DFT results

At the HSE06 hybrid DFT level, FeNb₂S₄ (P3̄m1) shows a calculated band gap of 0.00 eV. According to HSE06 hybrid DFT, BaGa₄AmO₈ (Imm2) has a calculated band gap of 0.41 eV. According to DD-PBE0, 15R-SiC (R3m) ((112̄0) in-plane biaxial strain of -0.8%) has a calculated band gap of 2.85 eV. When unstrained SiC (15R, R3m) is measured, the band gap is 3.0 eV (indirect). According to DFT (PBEsol), KLaGeF6 (P3) has a calculated band gap of 4.46 eV. According to HSE06 hybrid DFT, In₂TeSe (Pm) has a calculated band gap of 1.13 eV. At the r²SCAN0 level, Cd4ZnSTe4 (R3m) shows a calculated band gap of 2.08 eV. According to HSE06 hybrid DFT, CoVAsO₆ (P3̄1c) has a calculated band gap of 2.19 eV. According to r2SCAN meta-GGA, NdRh₂P (Cmcm) (remark: 4f levels left out) has a calculated band gap of 0.00 eV. According to r²SCANh, SiGeO₄ (P1) ((100) in-plane biaxial strain of -0.5%) has a calculated band gap of 6.14 eV. According to HSE06+D3, Cs₂S (P3̄m1) has a calculated band gap of 2.87 eV. At the HSE06 hybrid DFT level, AgBi₆O₄(PO₄)₄ (P1̄) shows a calculated band gap of 1.83 eV. According to DFT (PBEsol), Ca₄NBiTe (Cmcm) has a calculated band gap of 0.56 eV. At the TASK level, NaHf2N3 (P-3m1) shows a calculated band gap of 2.91 eV. At the HSE06 hybrid DFT level, a random alloy of Zr0.926Te0.074Se2 (P-3m1) shows a calculated band gap of 1.15 eV. According to HSE06 hybrid DFT, Cr₂WF₈ (P1̄) has a calculated band gap of 2.27 eV. According to HSE06 hybrid DFT, Cu₂ZrTe₂Se (C2/m) has a calculated band gap of 0.70 eV. According to r2SCAN meta-GGA, hexagonal Tb₂O₃ (remark: 4f levels left out) has a calculated band gap of 4.63 eV. In experiments on Tb2O3 (Ia-3), the band gap is 3.8 eV (optical edge). According to HSE06 hybrid DFT, RbNa6BiO6 (R-3m) has a calculated band gap of 2.67 eV. At the HSE06 hybrid DFT level, ScGaMgO4 (R3m) shows a calculated band gap of 4.97 eV. According to DFT-LDA, anti-K2NiF4-type Ca₄Bi₂O has a calculated band gap of 0.79 eV. According to HSE06 hybrid DFT, RaGe₆N₈ (Imm2) has a calculated band gap of 4.22 eV. According to TASK, Ag₈SnSe₆ (Pmn2₁) (geometry optimized with r2SCAN) (remark: it relaxed far from the starting structure) has a calculated band gap of 0.86 eV. Experiment gives it a band gap of 0.82 eV. At the r²SCAN+rVV10 level, CuInF6 (C2/m) shows a calculated band gap of 2.06 eV. At the r2SCAN meta-GGA level, V3In (Pm-3n) (on the lattice of Ta3In) shows a calculated band gap of 0.00 eV. In the lab, unstrained V3In (phase not stated) shows a band gap of 0 eV (a metal, no gap).